DFT results

[HSE06] Sc2CdS4 thiospinel: a-axis lattice constant = 10.773 Å; vs lab value: a = 10.733 Å (spinel)
[PBE+D3] 7M weberite Ta2Ca2O7: a-axis lattice constant = 12.745 Å, unit-cell parameter b = 7.394 Å, cell parameter along the c axis = 42.533 Å, unit cell parameter beta = 95.66 deg
[r2SCAN+D3(BJ)] In4Te2SeS in R3m, Sb substituting for Te (site 1 of 2), 1 in 8 (remark: doubtful: the k-mesh, or the interpolation on it, may be too coarse): a-axis lattice constant = 4.147 Å, cell parameter along the c axis = 50.69 Å, average nearest-neighbor distance at the 3-coordinate dopant site = 2.784 Å
[r²SCAN] Heusler FeCo2Ge in Fm-3m, Cd substituting for Ge, 1 in 8: a-axis lattice constant = 5.721 Å, average nearest-neighbor distance at the 8-coordinate dopant site = 2.567 Å, relative change in volume per atom = 0.923 %
[HSE06] K2SeF2Cl4 in I4/mmm, #139: a-axis lattice constant = 7.032 Å, cell parameter along the c axis = 9.133 Å, density ρ = 2.478 g cm⁻³, mean distance to the closest neighbouring atom = 2.454 Å
[r²SCAN] Mn2CoSn3 in Cmmm: a-axis lattice constant = 5.530 Å, unit-cell parameter b = 9.247 Å, cell parameter along the c axis = 4.537 Å, density ρ = 7.514 g cm⁻³, mean distance to the closest neighbouring atom = 2.708 Å
[r²SCAN] PbLaSbO6 in P312, #149, at 5 GPa: a-axis lattice constant = 5.434 Å, cell parameter along the c axis = 5.055 Å, density ρ = 7.244 g cm⁻³, mean distance to the closest neighbouring atom = 2.053 Å, distance from lead to the closest atom in its first coordination shell = 2.154 Å, largest Pb–ligand distance in the first coordination shell = 2.154 Å
[r²SCAN] NiPt2Y3 in P2_1/m, #11: a-axis lattice constant = 5.547 Å, unit-cell parameter b = 4.350 Å, cell parameter along the c axis = 10.79 Å, density ρ = 9.204 g cm⁻³, mean distance to the closest neighbouring atom = 2.822 Å, β (conventional cell) = 97.41 deg
[r²SCAN] CoTa2 in I4/mcm, #140, hafnium substituting for tantalum, 1 in 16: a-axis lattice constant = 6.090 Å, cell parameter along the c axis = 4.987 Å, average nearest-neighbor distance at the 15-coordinate dopant site = 2.994 Å, relative change in volume per atom = 0.785 %
[HSE06] beta-Ga2Se3, -0.5% uniaxial strain along [010]: a-axis lattice constant = 6.746 Å, unit-cell parameter b = 11.79 Å, cell parameter along the c axis = 6.706 Å, density ρ = 4.947 g cm⁻³, mean distance to the closest neighbouring atom = 2.385 Å, distance from gallium to the closest atom in its first coordination shell = 2.336 Å; vs lab value: Ga2Se3 (Cc): a = 6.66 Å (diffraction structure determination, on the paper's own axes)
[r²SCAN] Cu2HgSnS4 in I-42m, +1.5% biaxial strain in the (001) plane: a-axis lattice constant = 5.671 Å, cell parameter along the c axis = 10.71 Å, density ρ = 5.541 g cm⁻³, mean distance to the closest neighbouring atom = 2.367 Å, distance from sulfur to the closest atom in its first coordination shell = 2.318 Å, largest S–ligand distance in the first coordination shell = 2.582 Å; vs lab value: unstrained Cu2HgSnS4 (tetragonal, I-42m): a = 5.58 Å, density = 5.56 g/cm³ (experimental density)
[r²SCAN] SrPd2Ga in P63/mmc: a-axis lattice constant = 4.376 Å, cell parameter along the c axis = 10.53 Å
[r²SCAN] HgAgSI in Pmma, #51, tellurium substituting for iodine (6-fold site), 1 in 8: a-axis lattice constant = 9.964 Å, unit-cell parameter b = 4.657 Å, cell parameter along the c axis = 10.18 Å, average nearest-neighbor distance at the 6-coordinate dopant site = 3.164 Å, relative change in volume per atom = -1.173 %
[PBEsol] Mo7Mn in P4/mmm, #123: a-axis lattice constant = 4.381 Å, cell parameter along the c axis = 6.174 Å, density ρ = 10.18 g cm⁻³, mean distance to the closest neighbouring atom = 2.677 Å, distance from manganese to the closest atom in its first coordination shell = 2.674 Å, largest Mn–ligand distance in the first coordination shell = 2.674 Å
[r²SCAN] Zn3Mg3S4Se2 in P3m1, #156, gallium substituting for zinc (site 2 of 3), 1 in 12: a-axis lattice constant = 3.994 Å, cell parameter along the c axis = 19.48 Å, average nearest-neighbor distance at the 4-coordinate dopant site = 2.481 Å, relative change in volume per atom = 0.889 %
[r²SCAN] Cs2GeP2 in Ibam: a-axis lattice constant = 7.538 Å, unit-cell parameter b = 14.37 Å, cell parameter along the c axis = 6.402 Å, density ρ = 3.835 g cm⁻³, mean distance to the closest neighbouring atom = 2.846 Å